Computed values

anatase-type ZrO2 [I41/amd]; SCAN+rVV10; volume per atom 14.3 Å³/atom [expt.: ZrO2 (P21/c): volume = 11.72 Å³/atom (diffraction)]
LiFeSi2O6 [C2/c]; r²SCAN+U; m_e* along c 9.1 m0
MgZnAl [P-62m]; r²SCAN; 400–700 nm absorption cross section per volume of a sphere in water in the small-particle limit 7.6 μm²/μm³; 700–1350 nm absorption cross section per volume of a sphere in water in the small-particle limit 2.4 μm²/μm³
BaSrMgAg [F-43m]; r²SCAN; Bader volume averaged over Ba sites 32.8 Å^3; Bader volume averaged over Sr sites 24.9 Å^3; Bader volume averaged over Mg sites 40.3 Å^3; Bader volume averaged over Ag sites 43.9 Å^3
BiRhS [P213], H at an interstitial site, in the growth that favours it most; r²SCAN with HSE06 band edges; charge-state +1 formation energy (E_F at the VB maximum) 0.89 eV; charge-state 0 formation energy (E_F at the VB maximum) 1.82 eV
Na3LiNp2O6 [P-1]; r²SCAN; E_coh 5.22 eV atom⁻¹; volumetric mass density 6.52 g/cm3; ΔH_f (incl. SOC) -2.673 eV atom⁻¹
KPrTe2 [R-3m]; r²SCAN+rVV10; basal-plane hole effective mass 0.41 m0; m_h* along c 1.9 m0
Nb6MnRu [I4/mmm]; r²SCAN; G 52.9 GPa; Young's modulus E 144 GPa; ν 0.36; volumetric mass density 8.81 g/cm3; bulk modulus of elasticity 175 GPa; A^U 0.28
TaPd2Cu [Pmmn]; r²SCAN; colour parameter L* 79; a* (CIELAB colour) 0.00; b* 1; chroma C* 1
Ti3VC2Sb2 [P3m1], (11-20) surface, 4.8 Å film; PBEsol; work function 4.15 eV
H-form P4O10; revPBE; calculated smallest valence-to-conduction band separation at the same k-point 5.70 eV
Sr3MgIn [Cmcm]; r²SCAN; Drude plasma frequency 2.32 eV; root-mean-square Fermi velocity 3.35 ×10⁵ m/s; ρ_0λ product 34.2 ×10⁻¹⁶ Ω m²; ω_p,min 2.17 eV; maximum Drude plasma frequency 2.53 eV; ρ_0λ along the best axis 31.8 ×10⁻¹⁶ Ω m²
BeAg2GeS4 [I-4]; r²SCAN; lowest zone-center optical phonon frequency (negative if imaginary) 36.84 1/cm; isotropic average of the lattice thermal conductivity tensor at room temperature 1.245 W m-1 K-1; κ_ph(300 K) perpendicular to the c axis 1.347 W m-1 K-1; phonon thermal conductivity along the c-axis at room temperature 1.041 W m-1 K-1; Tr(κ_L)/3 at room temperature with zero isotopic mass variance 1.250 W m-1 K-1
Ta2Nb2Au [C2/m]; r²SCAN; Ta–neighbour distance averaged over the 14 closest atoms 3.044 Å; Nb–neighbour distance averaged over the 14 closest atoms 3.043 Å
GaAl4P4As [R3m]; PBEsol; threshold energy for strong absorption (10 per micrometer) 2.941 eV; reflectance (589 nm) 31.40 %; real part of the complex refractive index at 589 nm 3.548; absorption index k at 589 nm 0.046; real part of the complex refractive index at 193 nm 1.212; absorption index k at 193 nm 2.780
LaCu2In [Pmma]; r²SCAN; shortest Cu–Cu distance 2.60 Å; shortest Cu–In distance 2.73 Å; shortest La–Cu distance 2.88 Å